Simulation summary

1. Ho2Mn2Fe2Si2CN (C2/m, No. 12): r2SCAN meta-GGA (remark: 4f levels left out) calculated E_gap 0.00 eV
2. SrMn4O8 (C2/m, No. 12): r2SCAN+U calculated E_gap 1.22 eV
3. Cu2SiSe3 (Imm2, No. 44): HSE06 hybrid DFT (remark: doubtful) calculated E_gap 0.62 eV
4. CdAt (P-3m1): HSE06 hybrid DFT calculated E_gap 1.49 eV
5. VRu2Be (P4/mmm): r2SCAN meta-GGA calculated E_gap 0.00 eV
6. Hf3InN (Pm-3m, No. 221): HSE06 hybrid DFT calculated E_gap 0.00 eV
7. cubic Mn2FeGa, (110) facet, 8.0 Å slab: BEEF-vdW (remark: doubtful) calculated E_gap 0.00 eV
8. W2Mo6Cr (P-3m1, No. 164): r2SCAN meta-GGA calculated E_gap 0.00 eV
9. Rb2HfCl4Br2 (C2/m): r2SCAN0 calculated E_gap 6.02 eV
10. Mo3WO6 (R3, No. 146): HSE06 hybrid DFT calculated E_gap 0.00 eV
11. RbCuSeTe2 (C2/c, No. 15), lattice fixed to that of RbAuSeTe2: DFT (PBEsol) calculated E_gap 0.00 eV
12. Cs3TaSe3Te (Cmc21, No. 36): HSE12s calculated E_gap 2.81 eV
13. Mg3Be4Te7 (P21, No. 4): G0W0 with spin-orbit coupling calculated E_gap 3.60 eV
14. NbOIBrCl (C2, No. 5): HSE06 hybrid DFT calculated E_gap 2.10 eV
15. MgMnO3 (Cmcm, No. 63), lattice fixed to that of MgVO3: PBEsol+DMFT calculated E_gap 1.16 eV
16. gadolinium vanadate (P4/nbm, No. 125): HSE06 hybrid DFT calculated E_gap 3.84 eV
17. TiNb2Ru4Al (R-3m, No. 166), (0001) in-plane biaxial strain of -2%: HSE06 hybrid DFT calculated E_gap 0.00 eV
18. Sr2CuO2F2 (I4/mmm, No. 139): HSE06 hybrid DFT calculated E_gap 0.00 eV
19. ZnInAlTe4 (I-4): GW (G0W0 from r2SCAN) calculated E_gap 2.21 eV
20. V9Cr3Cu3Ga4SiC4 (R3, No. 146): r2SCAN meta-GGA calculated E_gap 0.00 eV
21. praseodymium scandate (Pnma, No. 62), structure relaxed at the r²SCAN level: G0W0 from PBE (remark: 4f levels left out) calculated E_gap 6.65 eV; vs lab value: band gap 4.74 eV
22. Cs4RbNp3O12 (Immm, No. 71): HSE06 hybrid DFT calculated E_gap 2.75 eV
23. ZrTaMoSi6 (P2): PBEsol+DMFT calculated E_gap 0.00 eV
24. Ga4AlN2As3 (Imm2, No. 44): r2SCAN meta-GGA calculated E_gap 0.59 eV
25. Ru3Pt (Pm-3m, No. 221): DFT-LDA calculated E_gap 0.00 eV
26. Sb8Se9 (R-3m): HSE06 hybrid DFT calculated E_gap 0.00 eV
27. Al4GaN4As (I-4m2, No. 119), +3% [001] uniaxial strain, lateral dimensions fixed: DFT (PBEsol) calculated E_gap 0.00 eV
28. CsY(SeO4)2 (P-3, No. 147): HSE06 hybrid DFT calculated E_gap 6.28 eV
29. LiCl3 (P21/m, No. 11): HSE06 hybrid DFT calculated E_gap 3.53 eV
30. Na3Eu3GaSb4 (P63mc, No. 186): r2SCAN+rVV10 calculated E_gap 0.00 eV
31. Hf2Ge (I4/mcm, No. 140), uniaxially strained by -0.5% along [110]: OFR2 calculated E_gap 0.00 eV; vs lab value: unstrained Hf2Ge (I4/mcm): band gap 0 eV (metallic, no gap)
32. yttria (Pbcn, No. 60): DD-r2SCANH calculated E_gap 7.13 eV; vs lab value: Y2O3 (Ia-3): band gap 5.8 eV